DFT results

Crystal & Space group & Case & observed & Method & Remark & Result \\
\hline
AgBrCl & P2₁/m, no. 11 & +1% axial strain in the [010] direction & - & HSE06+D3(BJ) & without LO-TO splitting & highest Γ-point phonon frequency 242 cm^-1 \\
Ca₆Ge₂O & P2₁/c, no. 14 & - & - & r2SCAN meta-GGA & - & theoretical density 2.96 g/cc; signed distance to the hull of all other phases (positive above) 65 meV/atom; cohesive energy (E_coh) 3.71 eV/atom \\
NaLiMoCl₆ & P3̄1c, no. 163 & - & - & r2SCAN+U & - & effective mass of electrons in the (001) plane 2.5 m_e; c-axis electron effective mass 2.0 m_e \\
Ag₄Sn₂Te₅ & R3̄m, no. 166 & - & - & r2SCAN+rVV10 & - & Ag 4d partial density of states at the Fermi level per eV per Ag atom 0.19; Sn 5s partial density of states at the Fermi level per eV per Sn atom 0.17; Sn 5p partial density of states at the Fermi level per eV per Sn atom 0.084; Te 5s partial density of states at the Fermi level per eV per Te atom 0.006; Te 5p partial density of states at the Fermi level per eV per Te atom 0.74 \\
cubic perovskite BaZrO₃ & - & - & static permittivity = 43 (perovskite, 298 K) & r2SCAN meta-GGA & - & static dielectric constant κ 54.1 \\
C13H12N2O2 & P-1 & - & - & r2SCAN+rVV10 shifted to the HSE06 gap & - & static refractive index n(0) 1.73; ε_inf 2.98; n(589 nm) 1.76; zero-frequency electronic birefringence Δn(0) 0.249; optical anisotropy Δn (589 nm) 0.297; Abbe number Vd 23 \\
Na₂CuAlAs₂ & Ibam, no. 72 & - & - & r2SCAN meta-GGA & - & ΔEf -0.55 eV/atom \\
xenotime YPO₄ & - & - & bulk modulus = 149 GPa (zircon, 300 K, synchrotron powder XRD) & r2SCAN meta-GGA & - & pressure derivative of the band gap 32.8 meV/GPa; calculated bandgap volume deformation potential αV -4.76 eV; calculated direct-gap volume deformation potential aV -5.59 eV; bulk modulus B 145 GPa \\
Mn₅Sb₄ & P6̄m2, no. 187 & - & - & r2SCAN meta-GGA & - & DOS at the Fermi level (SOC included) 0.58 per eV per atom \\
ScTiSbO₆ & P3̄1c, no. 163 & (101̄2) facet, outermost layer 2 O, subsurface 2 O and TiSb, from the bulk band edges & - & HSE06 hybrid DFT & - & surface ionisation energy 8.52 eV \\
CsRb₂NpCl₆ & P2₁/c, no. 14 & - & - & r2SCAN+U & - & average QTAIM atomic volume of Cs 39.1 Å^3; average QTAIM atomic volume of Rb 29.9 Å^3; average QTAIM atomic volume of Np 21.1 Å^3; average QTAIM atomic volume of Cl 38.2 Å^3 \\
2H-NbSe2 & P63/mmc & bands: r2scan & - & constrained RPA (on r2SCAN's bands without spin) & - & partially screened Coulomb interaction U of the frontier d bands (cRPA) 1.6 eV; Hund's exchange JH of the frontier d bands from constrained RPA 0.20 eV; frontier d-band interaction-to-bandwidth ratio U/W (cRPA) 0.29; ratio of the intersite electron-transfer energy cost to the hopping-induced orbital broadening 0.31 \\
Cu₃Sn & I4/mmm, no. 139 & (101) facet, outermost layer half a plane of Cu, subsurface Cu and Sn & - & r2SCAN meta-GGA & - & E_surf 0.92 J/m2 \\
cubic perovskite CsPbI₃ & - & - & - & r2SCAN+rVV10 & - & EFG tensor eigenvalue Vzz for Cs 0.00 ×10²¹ V/m²; EFG tensor eigenvalue Vzz for Pb 0.00 ×10²¹ V/m²; EFG tensor eigenvalue Vzz for I 32.5 ×10²¹ V/m²; (Vxx − Vyy)/Vzz at the I site 0.00; size of the I NMR quadrupolar coupling CQ 541 MHz; highest NQR transition frequency for I 162 MHz \\
amorphous Hf–Al–Ta–O (18.6 at.% Hf, 13.7 at.% Al, 2.8 at.% Ta and 64.9 at.% O) & - & - & - & r2SCAN with HSE06's shift & a learned potential made the glass & calculated Tauc gap 5.270 eV; n at 633 nm 1.953 \\
amorphous Ta₂O₅ & - & substitutional tin impurity at the tantalum site, mean of the individual site values & - & r2SCAN meta-GGA & the same calculation in HSE06 failed its lab check; a learned potential made the glass & trap level Et − Ev (0/−1) 0.41 eV; trap level Et − Ev (−1/−2) 3.86 eV; trap level Et − Ev (−2/−3) 2.45 eV; trap level Et − Ev (−1/−3) 3.15 eV \\
CaScAgIn & F-43m & - & - & r2SCAN meta-GGA & - & bare Drude plasma energy 4.38 eV; lowest-energy plasmon 11.53 eV; LSPR quality factor −ε′/ε″ (λ = 633 nm) 0.08; total solar absorptance of an opaque surface 46 %; T_lum (film thickness 10 nm) 39 %; average interband ε₂ between 800 and 2500 nm 21 \\
Ba2MgSe3 & Pnma & - & - & r2SCAN+rVV10 & - & average volume per atom 30.6 Å³/atom \\
Mo₂₀B₁₁P & P422, no. 89 & without spin polarization & - & r2SCAN meta-GGA & - & theoretical density 9.02 g/cc; cohesive energy (E_coh) 6.14 eV/atom; N(EF) 0.553 per eV per atom \\
CaHf0.5Sn0.5O3/La0.5Y0.5Al0.25Sc0.75O3 on CaHf0.5Sn0.5O3(001) & - & - & - & a dielectric-dependent hybrid + SOC & - & band offset VBM(CaHf₀.₅Sn₀.₅O₃) − VBM(La₀.₅Y₀.₅Al₀.₂₅Sc₀.₇₅O₃) -0.710 eV; calculated energy gap of CaHf₀.₅Sn₀.₅O₃ 6.857 eV; calculated energy gap of La₀.₅Y₀.₅Al₀.₂₅Sc₀.₇₅O₃ 6.396 eV \\
BaMg10Ag2 & Fmmm & - & - & r2SCAN meta-GGA & - & theoretical density 3.20 g/cc; signed distance to the hull of all other phases (positive above) 38 meV/atom; cohesive energy (E_coh) 2.01 eV/atom; N(EF) 0.57 per eV per atom \\
Sr4Bi2S & Cmce & holes & - & HSE06 + SOC & - & peak thermoelectric power factor per relaxation time at room temperature 3.3 ×10¹⁰ W/(m K² s); peak thermoelectric power factor per relaxation time at 600 K 9.6 ×10¹⁰ W/(m K² s); peak thermoelectric power factor per relaxation time at 900 K 14 ×10¹⁰ W/(m K² s) \\
MgMnSc₂O₆ & R3̄, no. 148 & - & - & HSE06 hybrid DFT & - & calculated minimum direct band gap 4.30 eV \\
V₂Se₉ & C2/c, no. 15 & (111̄) facet, outermost layer Se, subsurface Se and Se & - & r2SCAN+rVV10 & - & m_loc of the uppermost V sites 1.04 Bohr magnetons \\
NiSb2O6 & P42/mnm & (100) surface, ending in 3 O over NiSb2, from the bulk band edges & - & r2SCAN+U & - & surface ionisation energy 8.63 eV \\
Tl₂HgPuCl₆ & R3, no. 146 & - & - & r2SCAN+rVV10 & - & Js 0.13 T \\
orthorhombic Rb₂PtS₂(011) deposited on tetragonal CuAlS₂(101), coincidence cell 2 & - & - & - & r2SCAN+rVV10 with HSE06 band edges & - & band offset VBM(Rb₂PtS₂) − VBM(CuAlS₂) 0.747 eV; band offset CBM(Rb₂PtS₂) − CBM(CuAlS₂) 0.0221 eV \\
ordered CuIn₀.₅Al₀.₅SeS & P1, no. 1 & - & - & r2SCAN meta-GGA & - & B0 73 GPa \\
Ti₄TaNbO₁₃ & P2/m, no. 10 & - & - & r2SCAN meta-GGA & - & average volume per atom 12.7 Å³/atom \\
MoS₂ & P6̄m2, no. 187 & - & - & HSE06 + SOC & - & S_undoped(900 K) with DOS scattering 453 uV/K \\
ZnMnSi & P4/nmm, no. 129 & - & - & r2SCAN meta-GGA & not the ground state & near-Fermi-level density of states (DOS, window half-width ≈ 0.2 eV) 0.451 states/eV per atom; degree of spin polarisation around EF -36.72 %; Voigt–Reuss–Hill shear modulus 61.11 GPa; Young's modulus E in the Hill approximation 156.4 GPa; elastic stiffness coefficient c11 190.3 GPa; elastic stiffness coefficient c12 67.62 GPa \\
Sr₃SeS₂ & P3̄m1, no. 164 & electrons & - & r2SCAN + SOC & - & Seebeck coefficient (1e+18 cm⁻³ doping, 900 K) -638 uV/K; Seebeck coefficient (1e+19 cm⁻³ doping, 900 K) -440 uV/K; Seebeck coefficient (1e+20 cm⁻³ doping, 900 K) -247 uV/K; Seebeck coefficient (1e+21 cm⁻³ doping, 900 K) -86 uV/K \\